DFT results

formula, symmetry, case, method, remark, result, experiment
La2ScPt3Si4, P-4m2, -, DFT-r2SCAN, "metallic, and in good metals electrons carry most of the heat", "bulk/shear modulus ratio 2.29; speed of sound (longitudinal) 4.83 km/s; speed of sound (transverse waves) 2.54 km/s; average speed of sound 2.84 km/s; Debye temperature θD 315 K; κL,min 0.77 W/(m K)", -
Sr2MgZn, #123, +1.12% shear strain between [100] and [001], HISS, -, lowest ω_opt(Γ) (< 0 if imaginary) 75.84 cm⁻¹, -
lanthanum tungsten nitride (LaWN3), #15, -, DFT-r2SCAN, -, D_calc 7.30 g/cm^3; energy relative to the most stable decomposition products 37 meV atom⁻¹; cohesive energy 6.43 eV atom⁻¹, -
Ta3As2Se, #189, spin-orbit: if heavy, "the Boltzmann equation for a metal (r2SCAN, scaled by Ziman's formula, with PBEsol's spin-orbit correction)", -, "ρph(77 K) from Ziman's formula (r2SCAN, with any SOC correction) 3.17 micro-ohm cm", -
AgAl6, #148, -, DFT-r2SCAN, -, 450 nm reflectance 85 %; 550 nm reflectance 83 %; 633 nm reflectance 81 %; 650 nm reflectance 80 %, -
GaAl3P4, #215, "interstitial phosphorus (P_i), in the growth that favours it most", r2SCAN with HSE06 band edges, -, ΔEf(q = +3) with the Fermi energy at the VBM 2.18 eV; ΔEf(q = +2) with the Fermi energy at the VBM 2.48 eV; ΔEf(q = 0) with the Fermi energy at the VBM 3.75 eV; ΔEf(q = -1) with the Fermi energy at the VBM 5.08 eV, -
neodymium zirconium oxide (Nd2Zr2O7), #227, -, DFT-r2SCAN, -, averaged Nd self-IFC 178 N/m; averaged Zr self-IFC 332 N/m; averaged O self-IFC 180 N/m, -
Sn4Bi3, R-3m, 119Sn Mössbauer spectrum, r2SCAN+rVV10, -, average Mössbauer isomer shift (IS) referenced to CaSnO3 or SnO2 2.65 mm/s, -
Sr2MgIn12, #125, -, DFT-r2SCAN, -, orbital-resolved DOS at EF for Sr 4d (eV⁻¹ per Sr atom) 0.20; orbital-resolved DOS at EF for In 5s (eV⁻¹ per In atom) 0.043; orbital-resolved DOS at EF for In 5p (eV⁻¹ per In atom) 0.18, -
YPt2In5, Immm, -, DFT-r2SCAN, -, real part of the dielectric function at 633 nm -3.1; ε2 at 633 nm 31, -
Y2Ni3Ge2, #12, -, DFT-r2SCAN, -, average interband dielectric loss factor ε″ over the 800–2500 nm band 32, -
BaCu6Ge2S8, #57, -, r2SCAN shifted to the HSE06 gap, -, zero-frequency electronic refractive index 2.70; electronic contribution to the dielectric constant 7.31; real refractive index (589 nm) 3.08; long-wavelength Δn 0.080; Δn at 589 nm 0.164; threshold energy for direct absorption of 1 per micrometer 2.13 eV, -
Ti4MoSe4, #87, -, DFT-r2SCAN, -, Vzz at the Ti nucleus -2.74 ×10²¹ V/m²; Ti quadrupolar asymmetry parameter ηQ 0.02; Ti NQCC (absolute value) 16.4 MHz; highest Ti NQR frequency 3.51 MHz; Vzz at the Mo nucleus -11.8 ×10²¹ V/m²; Mo quadrupolar asymmetry parameter ηQ 0.00, -
Tl4HClBr2, #10, -, DFT (LDA), -, ΔHf -0.59 eV atom⁻¹, -
MgZrTa, Cmme, -, DFT-r2SCAN, -, orbital-resolved DOS at EF for Zr 4d (eV⁻¹ per Zr atom) 1.20; orbital-resolved DOS at EF for Ta 5d (eV⁻¹ per Ta atom) 1.00, -
ScIr2Ga3, #63, -, DFT-r2SCAN, -, Vzz at the Sc nucleus -4.79 ×10²¹ V/m²; Sc quadrupolar asymmetry parameter ηQ 0.94; Sc NQCC (absolute value) 25.5 MHz; highest Sc NQR frequency 4.94 MHz, -
BaSrAuSi3, Fmmm, -, DFT-r2SCAN, -, magnetic moment per atom 0.00 Bohr magnetons per atom, -
diamond cubic elemental silicon, -, substitutional carbon dopant complexed with the hydrogen interstitial (C_Si–H_i), DFT-HSE06, -, ε(+/0) − Ev 0.23 eV; donor ionization energy (+/0) 0.91 eV; acceptor ionization energy (0/-) 1.11 eV; Ec − ε(0/-) 0.04 eV, -
BaWSe4, #141, -1% biaxial strain in the (001) plane, PET-OMat-S+D3(BJ) (machine-learned potential), -, ΔE vs. the undeformed cell 1.111 meV atom⁻¹; average in-plane stress (tensile positive) -0.519 GPa, -
PdCu5Si2, #71, -, DFT-r2SCAN, -, modulus of rigidity 58.1 GPa; E 156 GPa; Poisson's ratio (μ) 0.34; D_calc 8.14 g/cm^3; bulk modulus 162 GPa; A^U 0.31, -
LiCm(CO3)2, #15, -, DFT-r2SCAN, -, electron effective mass m* 16.00 m_0, -
CaZnO2, #166, -, DFT-r2SCAN, -, calculated minimum vertical band gap 3.324 eV, -
LiGa2NbO6, #15, -, DFT-r2SCAN, -, electron effective mass m* 1.80 m_0, -
Bi3O2Se3, #139, p-type transport, r2SCAN with spin–orbit coupling, "The undoped crystal's own electrons and holes change the coefficient by 10 μV/K or more up to 10¹⁹ per cm³ at 300 K, up to 10²⁰ at 600 K and up to 10²⁰ at 900 K, and the second set's often at heavier doping and lower temperature too. Those values, of which some even have their sign reversed, hang on the gap, and on giving electrons and holes the same relaxation time. r2SCAN usually makes a gap too narrow", "S (600 K, doping 1e+18 cm⁻³) -141 μV/K; S (600 K, doping 1e+19 cm⁻³) -121 μV/K; S (600 K, doping 1e+20 cm⁻³) 145 μV/K; S (600 K, doping 1e+21 cm⁻³) 111 μV/K", -
rock-salt strontium monosulfide, -, -, DFT-r2SCAN, -, bulk elastic modulus 52 GPa, bulk modulus 58 GPa (powder)
Rb2KZn2F7, I4/mmm, -, r2SCAN shifted to the HSE06 gap, -, zero-frequency electronic refractive index 1.47; electronic contribution to the dielectric constant 2.17; real refractive index (589 nm) 1.48; long-wavelength Δn 0.000; Δn at 589 nm 0.000; V-number 96, -
MgSc2InN, #123, -, DFT-PBEsol, -, lowest ω_opt(Γ) (< 0 if imaginary) 152.3 cm⁻¹, -
cubic CdS(110) on BeSe(110), -, -, r2SCAN+rVV10 with HSE06 band edges, -, hole barrier from the film into the substrate -0.356 eV; electron barrier from the substrate into the film -1.58 eV, -
Y6RuIr5, #71, -, DFT-r2SCAN, -, real part of the dielectric function at 633 nm -8.9; ε2 at 633 nm 9.8, -
ReNiB, Pnma, -, "Meep, on r2SCAN", -, wire grid polarizer contrast ratio at 365 nm 29.1 dB; TM transmittance of the wire-grid polarizer at 365 nm 65 %, -
double perovskite Sr2TmSbO6, -, at 300 K, DFT-r2SCAN, -, median MFP of heat-carrying phonons 31 nm; median speed of heat-carrying phonons 2.9 km/s; median relaxation time of heat-carrying phonons 10 ps, -
Rb2LiYF6, #225, -, DFT-r2SCAN, -, energy above hull (E_hull) 30 meV atom⁻¹; cohesive energy 4.85 eV atom⁻¹; D_calc 4.08 g/cm^3, -